DFT results

[r2SCAN+rVV10] thorium oxytelluride (P4/nmm): formation energy = -2.93 eV atom⁻¹
[DFT (r2SCAN)] Ti₂Ni₂GaSb (I4̄2d) (remark: without LO-TO splitting): ω_max(Γ) = 297 cm^-1
[r2SCAN+U] titanium trifluoride (Cmmm): bulk/shear modulus ratio = 2.61, longitudinal speed of sound = 7.52 km/s, transverse elastic wave velocity v_t = 3.79 km/s, v_m = 4.25 km/s, Debye temperature θ_D = 509 K, minimum phonon thermal conductivity = 1.4 W/(m·K)
[DFT (r2SCAN)] (001)-oriented rutile tantalum dioxide surface, TaO₂ termination above TaO₂: γ_surf = 1.48 J/m^2
[r2SCAN+U] Ca₃V₂Si₃O₁₂ (P1̄): N_v at 300 K = 1.6e+20 per cm³, splitting between the top valence band and the next same-spin band = 0.00 eV, energy separation between the spin-up and spin-down valence-band maxima = 2.19 eV
[r2SCAN+rVV10] gallium(III) sulfide (Cm), evaluated at temperature T = 300 K: phonon frequency at 50% of cumulative κ_lat (grain size 100 nm) = 70 cm^-1, phonon frequency at 90% of cumulative κ_lat (grain size 100 nm) = 131 cm^-1
[DFT (r2SCAN)] ScTi₂TaC₄ (I4/mmm): V_zz at the Sc nucleus = 1.72 ×10²¹ V/m², EFG asymmetry parameter η at the Sc site = 0.00, magnitude of C_Q(Sc) = 9.17 MHz, highest-frequency Sc NQR line = 1.96 MHz, V_zz at the Ti nucleus = -0.20 ×10²¹ V/m², EFG asymmetry parameter η at the Ti site = 0.00
[DFT (PBEsol)] Mg₂Y₃Sc (P4/mmm), neutral yttrium on the scandium site, vs. pure elements, 54 atoms/cell: energy of formation = -0.03 eV
[DFT (r2SCAN)] Rb₂NpI₂Br₄ (I4/mmm), 237Np Mössbauer effect: δ(Np) relative to NpAl₂ = -2 mm/s
[HSE06 + spin-orbit coupling] BaCuTeF (P4/nmm), hole carriers: Seebeck coefficient at 900 K and a carrier concentration of 1e+18 cm⁻³ = 614 μV K⁻¹, Seebeck coefficient at 900 K and a carrier concentration of 1e+19 cm⁻³ = 416 μV K⁻¹, Seebeck coefficient at 900 K and a carrier concentration of 1e+20 cm⁻³ = 225 μV K⁻¹, Seebeck coefficient at 900 K and a carrier concentration of 1e+21 cm⁻³ = 94 μV K⁻¹
[DFT (r2SCAN)] Y₂ScS₃ (P3̄m1): absorption cross section per unit volume of a small sphere in water from 400 to 700 nm = 65 μm²/μm³, absorption cross section per unit volume of a small sphere in water from 700 to 1350 nm = 2.6 μm²/μm³
[hybrid DFT (HSE06)] AuPdSn (P4/nmm): formation energy = -0.39 eV atom⁻¹
[HSE06 + spin-orbit coupling] Ge/Si₀.₃₁₂₅Ge₀.₅₆₂₅Sn₀.₁₂₅ heterojunction, coherently strained to (001)-oriented Ge: CBO (Si₀.₃₁₂₅Ge₀.₅₆₂₅Sn₀.₁₂₅ relative to Ge) = 0.015 eV, VBO (Ge relative to Si₀.₃₁₂₅Ge₀.₅₆₂₅Sn₀.₁₂₅) = 0.055 eV, calculated bandgap of Ge = 0.716 eV, calculated bandgap of Si₀.₃₁₂₅Ge₀.₅₆₂₅Sn₀.₁₂₅ = 0.785 eV
[DFT (r2SCAN)] Nb₂CTeS (P3m1): energy below which phonons contribute half of the electrical resistivity at 77 K = 17 meV
[rVV10] C₈H₄N₂S₂ (P2₁/c), at a pressure of 6 GPa: cell volume per atom = 9.5 Å³/atom; vs experimental value: C8H4N2S2 (P21/c) at ambient pressure: volume 11.69 Å³/atom (153 K, diffraction)
[DFT (r2SCAN)] La₁₂Co₇Al (R3̄): shear modulus = 11.0 GPa, Young's modulus = 29.2 GPa, Poisson's ratio = 0.32, ρ = 6.33 g cm⁻³, bulk modulus (K) = 27.6 GPa, A_U = 3.1
[r2SCAN + spin-orbit coupling] Al₈C₃N₄ (R3̄m) (remark: The undoped crystal's own electrons and holes change the coefficient by 10 μV/K or more up to 10²¹ per cm³ at 300 K, up to 10²¹ at 600 K and up to 10²¹ at 900 K, and the second set's often at heavier doping and lower temperature too. Those values, of which some even have their sign reversed, hang on the overlap, and on giving electrons and holes the same relaxation time. r2SCAN can close a real gap. HSE06 gives these bands no gap): thermoelectric power of the undoped crystal at 300 K = 0 μV K⁻¹, thermoelectric power of the undoped crystal at 600 K = -1 μV K⁻¹, thermoelectric power of the undoped crystal at 900 K = -3 μV K⁻¹
[DFT (r2SCAN)] Sc2CrMn3 (P63/mmc): 3d-projected electron count per Sc site in the occupied bands = 1.9, scandium 3d band centre (filled states only, Fermi level at zero) = -1.46 eV, 3d-projected electron count per Cr site in the occupied bands = 5.0, chromium 3d band centre (filled states only, Fermi level at zero) = -2.24 eV, 3d-projected electron count per Mn site in the occupied bands = 5.6, manganese 3d band centre (filled states only, Fermi level at zero) = -2.91 eV
[hybrid DFT (HSE06)] NaHoSe₂ (R3̄m): ε_inf = 5.35, refractive index n = 2.31, linear birefringence = 0.271, R (below E_g) = 0.157, high-frequency polarizability α_∞ = 14.0 Å³ per formula unit
[r2SCAN+rVV10] KCaP (P4/nmm): energy above hull (E_hull) = 0.0 meV/atom, atomisation energy per atom = 3.20 eV atom⁻¹, ρ = 1.98 g cm⁻³
[DD-RSH-CAM] CdSnAsP (I2₁2₁2₁), cadmium-site vacancy: charge-state transition level (+/0) referenced to the VBM = 0.37 eV, charge-state transition level (+/0) under the CBM = 0.41 eV, charge-state transition level (0/2-) referenced to the VBM = 0.43 eV, charge-state transition level (0/2-) under the CBM = 0.35 eV
[r2SCAN+rVV10] SrTa₂S₆ (C2/m): 5d-projected electron count per Ta site in the occupied bands = 3.5, 3p-projected electron count per S site in the occupied bands = 4.7, occupied S 3p band centre relative to the VBM = -2.27 eV
[DFT (r2SCAN)] Ir₂Cu₃ (P3̄m1): calculated band gap E_g = 0.00 eV
[DFT (r2SCAN)] Ca₅LaAg₆ (Cmmm): shear modulus = 18.5 GPa, Young's modulus = 48.5 GPa, Poisson's ratio = 0.31, ρ = 5.36 g cm⁻³, bulk modulus (K) = 42.8 GPa, A_U = 0.14